Task: estimate the PBEsol + SOC result for calcium diantimonide in P2_1/m, no. 11.
Answer: superconducting gap 0.053 meV, London penetration depth 54 nm, coherence length 2400 nm, Sommerfeld coefficient with phonon enhancement 2.6 mJ/(K² mol of formula units), states of both spins at Fermi level 0.25 per eV per atom and plasma energy 4.4 eV
Measurements on it find a Sommerfeld coefficient of 1.779 mJ/(mol K²) (from 0.55 to 4 K, by heat capacity, on a single crystal).